Computed values

Q: What does r²SCAN with HSE06 band edges give for the NbNi3/Si (111) interface (remark: this method failed its lab check)?
A: The n-type SBH is 0.59 eV and the p-type SBH is 0.53 eV.

Task: estimate the DFT-r2SCAN result for Rh2MnGe (P4/mmm, tetragonal).
Answer: mean imaginary dielectric constant ε₂ due to interband transitions at wavelengths of 800 to 2500 nm 33

Q: What does DFT-r2SCAN give for Sc2ZrRu3 (P-3m1, trigonal)?
A: The resistivity–mean free path product along the worst axis is 9.64 ×10⁻¹⁶ Ω m².

Task: estimate the r²SCAN+rVV10 with HSE06 band edges result for the Gd2O3 (110)/CuAlS2 (110) interface (remark: 4f levels left out).
Answer: valence band offset ΔE_v (positive if lower in CuAlS2) -2.62 eV and conduction band offset ΔE_c (positive if lower in CuAlS2) -0.37 eV

Task: estimate the DFT-r2SCAN result for Hf3RuIr2 (Cmmm, orthorhombic).
Answer: cohesive energy with SOC 7.07 eV atom⁻¹

Task: estimate the PET-OMat-S (machine-learned potential) result for BaSnO3 (R-3) (at 5 GPa).
Answer: volume per atom 16.0 A^3/atom
In experiments on BaSnO3 (Pm-3m) at ambient pressure, the volume is 13.87 Å³/atom (diffraction).

Task: estimate the r²SCAN+U and HSE06 result for CaMnSiO4(OH) (P212121, orthorhombic).
Answer: static ε_r 9.8

Q: What does DFT-r2SCAN give for Mn2CuAu9 (P4/mmm, tetragonal)?
A: The average Bader charge of Mn is 1.09 e, the average Bader charge of Cu is 0.40 e and the average Bader charge of Au is -0.29 e.